* half-Heusler CoZrSb: vdW-DF2 longitudinal sound velocity 5.11 km s⁻¹, shear-wave speed 2.90 km s⁻¹, Debye temperature 351 K; vs lab value: longitudinal speed of sound = 5.623 km/s, transverse speed of sound = 3.123 km/s (polycrystal, 96% dense, ultrasonic pulse-echo), Debye temperature = 392 K (polycrystal, from elastic constants, from speeds of sound)
* alpha-tin(II) sulfide (space group Pnma): OFR2 longitudinal sound velocity 3.44 km s⁻¹, shear-wave speed 2.02 km s⁻¹, Debye temperature 227 K; vs lab value: longitudinal speed of sound = 3715 m/s, or 3.715 km/s (ultrasonic pulse echo), transverse speed of sound = 1701 m/s (ultrasonic pulse echo), Debye temperature = 198 K (from elastic constants, ultrasonic pulse echo)
* rhodium metal: RPBE longitudinal sound velocity 6.01 km s⁻¹, shear-wave speed 3.47 km s⁻¹, Debye temperature 470 K; vs lab value: longitudinal speed of sound = 6190 m/s (fcc, 293 K), transverse speed of sound = 3470 m/s, or 3.47 km/s, Debye temperature = 480 K (compiled low-temperature limit)